First-principles data

compound & space group & system & observed & method & result \\
\hline
intermetallic La$_4$Ru$_2$Ag$_5$ & P2/m, monoclinic & - & - & r2SCAN & hull distance 50 meV/atom; atomisation energy per atom 4.10 eV atom⁻¹; DOS at the Fermi level 0.52 per eV per atom; unenhanced Sommerfeld coefficient γ 13.5 mJ/(mol K²); ρ$_{calc}$ 8.01 g/cm³ \\
tetragonal rutile VO$_2$ & - & pressure: 5 GPa & - & PBEsol+DMFT & Sommerfeld parameter γ 18.138 mJ/(mol K²) \\
indium selenide InSe & Pmmn, orthorhombic & - & InSe (P63/mmc): heat capacity 49.42 J/(mol K) (298.15 K, adiabatic calorimetry) & r2SCAN+rVV10 & heat capacity at 50 K and constant volume 24.6 J/(mol K); heat capacity at 100 K and constant volume 38.8 J/(mol K); heat capacity at 200 K and constant volume 46.4 J/(mol K); heat capacity at 298 K and constant volume 48.2 J/(mol K); heat capacity at 600 K and constant volume 49.4 J/(mol K); heat capacity at 1000 K and constant volume 49.8 J/(mol K) \\
YHfRhIr & F-43m & - & - & r2SCAN & hull distance 87 meV/atom; atomisation energy per atom 6.64 eV atom⁻¹; DOS at the Fermi level 0.60 per eV per atom; unenhanced Sommerfeld coefficient γ 5.64 mJ/(mol K²); ρ$_{calc}$ 12.61 g/cm³; formation enthalpy with spin-orbit coupling -0.872 eV atom⁻¹ \\
Re3N & P-6m2 & - & - & r2SCAN & hull distance 0.0 meV/atom; atomisation energy per atom 6.96 eV atom⁻¹; DOS at the Fermi level 0.42 per eV per atom; unenhanced Sommerfeld coefficient γ 3.96 mJ/(mol K²); ρ$_{calc}$ 19.46 g/cm³; formation enthalpy with spin-orbit coupling -0.066 eV atom⁻¹ \\
intermetallic MoAl & P6$_3$/mmc, hexagonal & - & - & PBEsol+DMFT & Sommerfeld parameter γ 3.554 mJ/(mol K²) \\
Mg3Ag & P63cm & - & - & r2SCAN & hull distance 5 meV/atom; atomisation energy per atom 2.13 eV atom⁻¹; DOS at the Fermi level 0.30 per eV per atom; unenhanced Sommerfeld coefficient γ 2.88 mJ/(mol K²); ρ$_{calc}$ 3.64 g/cm³ \\
SnSb & I4mm & - & SnSb (phase not stated): density 6.94 g/cm³ & r2SCAN+rVV10 & hull distance 0.0 meV/atom; atomisation energy per atom 3.14 eV atom⁻¹; DOS at the Fermi level 0.31 per eV per atom; unenhanced Sommerfeld coefficient γ 1.46 mJ/(mol K²); ρ$_{calc}$ 6.70 g/cm³; formation enthalpy with spin-orbit coupling -0.010 eV atom⁻¹ \\
cobalt gallium germanide Co$_2$GaGe & Fm$\bar{3}$m, cubic & - & - & PBEsol+DMFT & Sommerfeld parameter γ 25.924 mJ/(mol K²) \\
intermetallic Ti$_6$TaRh$_5$ & Immm, orthorhombic & - & - & r2SCAN & hull distance 18 meV/atom; atomisation energy per atom 5.97 eV atom⁻¹; DOS at the Fermi level 0.67 per eV per atom; unenhanced Sommerfeld coefficient γ 19.0 mJ/(mol K²); ρ$_{calc}$ 9.06 g/cm³; formation enthalpy with spin-orbit coupling -0.696 eV atom⁻¹ \\
intermetallic Hf$_2$Cu$_3$Ag & P4mm, tetragonal & - & - & r2SCAN & hull distance 92 meV/atom; atomisation energy per atom 4.61 eV atom⁻¹; DOS at the Fermi level 0.33 per eV per atom; unenhanced Sommerfeld coefficient γ 4.68 mJ/(mol K²); ρ$_{calc}$ 11.5 g/cm³; formation enthalpy with spin-orbit coupling -0.068 eV atom⁻¹ \\
intermetallic AgAuGa$_4$ & P4/mmm, tetragonal & - & - & r2SCAN & hull distance 45 meV/atom; atomisation energy per atom 3.01 eV atom⁻¹; DOS at the Fermi level 0.29 per eV per atom; unenhanced Sommerfeld coefficient γ 4.08 mJ/(mol K²); ρ$_{calc}$ 8.47 g/cm³; formation enthalpy with spin-orbit coupling -0.085 eV atom⁻¹ \\
CeB4O6(OH)2Cl & Cc & - & - & r2SCAN+U & vibrational entropy S$_{vib}$ at T = 50 K 13 J/(mol K); vibrational entropy S$_{vib}$ at T = 100 K 51 J/(mol K); vibrational entropy S$_{vib}$ at T = 200 K 131 J/(mol K); vibrational entropy S$_{vib}$ at T = 298 K 206 J/(mol K); vibrational entropy S$_{vib}$ at T = 600 K 390 J/(mol K); vibrational entropy S$_{vib}$ at T = 1000 K 562 J/(mol K) \\
La$_2$Ir$_4$Ge$_3$Sb & P$\bar{4}$m2, tetragonal & - & - & r2SCAN & hull distance 20 meV/atom; atomisation energy per atom 5.88 eV atom⁻¹; DOS at the Fermi level 0.35 per eV per atom; unenhanced Sommerfeld coefficient γ 8.2 mJ/(mol K²); ρ$_{calc}$ 11.84 g/cm³; formation enthalpy with spin-orbit coupling -0.812 eV atom⁻¹ \\
barium magnesium rhodium oxide Ba$_3$MgRh$_2$O$_9$ & P6$_3$/mmc, hexagonal & - & - & r2SCAN & vibrational entropy S$_{vib}$ at T = 50 K 30 J/(mol K); vibrational entropy S$_{vib}$ at T = 100 K 99 J/(mol K); vibrational entropy S$_{vib}$ at T = 200 K 237 J/(mol K); vibrational entropy S$_{vib}$ at T = 298 K 348 J/(mol K); vibrational entropy S$_{vib}$ at T = 600 K 582 J/(mol K); vibrational entropy S$_{vib}$ at T = 1000 K 766 J/(mol K) \\
cobalt scandium telluride CoSc$_6$Te$_5$ & C2/m, monoclinic & - & - & r2SCAN+rVV10 & hull distance 6 meV/atom; atomisation energy per atom 4.74 eV atom⁻¹; DOS at the Fermi level 0.20 per eV per atom; unenhanced Sommerfeld coefficient γ 5.6 mJ/(mol K²); ρ$_{calc}$ 5.44 g/cm³; formation enthalpy with spin-orbit coupling -1.171 eV atom⁻¹ \\